Simulation summary

At the r2SCAN with HSE06 band edges level, the magnesium vacancy in cubic MgZn3Se4 (magnesium zinc selenide) (P-43m) (remark: further charges may be stable) shows an emission bandwidth at room temperature for electron capture by a center of charge -1 of 0.40 eV.
According to isotropic Eliashberg theory in r2SCAN, tetragonal Ti5C4H (I4/m) (spin-orbit: if heavy) has a r2SCAN superconducting transition temperature from isotropic Eliashberg theory including any spin-orbit correction of 1.0 K.
At the r2SCAN+U level, monoclinic BaCu(SeO3)2 (C2/c) shows a computed minimum vertical gap between the valence and conduction bands of 2.46 eV.
According to r2SCAN meta-GGA, monoclinic W2AlGaS8 (tungsten aluminum gallium sulfide) (Cm) has a distance from gallium to the closest atom in its first coordination shell of 2.315 Å and a maximum first-shell Ga–neighbour separation r_max of 2.425 Å.
At the r2SCAN+rVV10 level, a random solid solution of Cu2Cd0.2Zn0.8GeTe4 (I-42m) shows a mean nearest-neighbor Cd–Te bond distance of 2.81 Å and a mean nearest-neighbor Zn–Te bond distance of 2.66 Å.
According to PET-OMat-S (machine-learned potential), rhombohedral Sr2PtNiO6 (strontium platinum nickel oxide) (R-3) has a lowest optical-branch frequency at the BZ center (negative for an imaginary mode) of 71.10 cm-1.
According to r2SCAN+rVV10, a (110) slab of tetragonal Hf5Ru4Ni intermetallic (P4/mmm) (t_film = 4.5 Å) has a γ_surf of 2.40 J m-2.
According to HSE06 hybrid DFT, trigonal AgNiInF6 (silver nickel indium fluoride) (P-31c) has a computed minimum vertical gap between the valence and conduction bands of 3.75 eV.
According to r2SCAN meta-GGA, hexagonal Sr5Ga5Sn intermetallic (P-6m2) has a shear modulus of elasticity of 23.6 GPa, a Young's modulus of 59.1 GPa, a transverse contraction ratio of 0.25, a density of 4.96 g cm⁻³, a modulus of hydrostatic compression of 39.5 GPa and a universal anisotropic index of 0.04.
According to G0W0 with spin-orbit coupling, cubic KSbO3 (Fd-3m) has a computed Eg of 4.02 eV.
According to r2SCAN meta-GGA, hexagonal Sc6RhTe2 (scandium rhodium telluride) (P-62m) has a computed band gap in the presence of spin-orbit coupling of 0.00 eV. When it is measured, the band gap is 0 eV (a metal, no gap).
According to r2SCAN meta-GGA, orthorhombic In4AsP3 (Amm2) has a bulk modulus K of 65 GPa.
According to r2SCAN meta-GGA, CaCuP2O7 (P-1) has an elastic modulus c24 of -12.6 GPa, an elastic modulus c25 of 28.3 GPa, an elastic modulus c26 of 17.6 GPa, an elastic modulus c34 of -7.4 GPa, an elastic modulus c35 of 0.3 GPa and an elastic modulus c36 of -7.0 GPa.
According to PBEsol+SOC, monoclinic Ni4Cu intermetallic (C2/m) has a magnetic moment of 0.41 μ_B/atom.
At the r2SCAN meta-GGA level, tetragonal BaMg2ZnIn intermetallic (I4mm) shows a principal EFG component Vzz at the Ba site of 7.07 ×10²¹ V/m², a (Vxx − Vyy)/Vzz at the Ba site of 0.00, a magnitude of e²qQ/h at the Ba site of 40.4 MHz, a highest ν_NQR(Ba) of 20.2 MHz, a principal EFG component Vzz at the Mg site of -0.31 ×10²¹ V/m² and a (Vxx − Vyy)/Vzz at the Mg site of 0.10.
At the LAK level, NbVReMoB4 (Amm2) (+1% biaxial strain in the (100) plane) shows an electronic density of states near the Fermi level (within about 0.4 eV) of 0.412 states/eV per atom.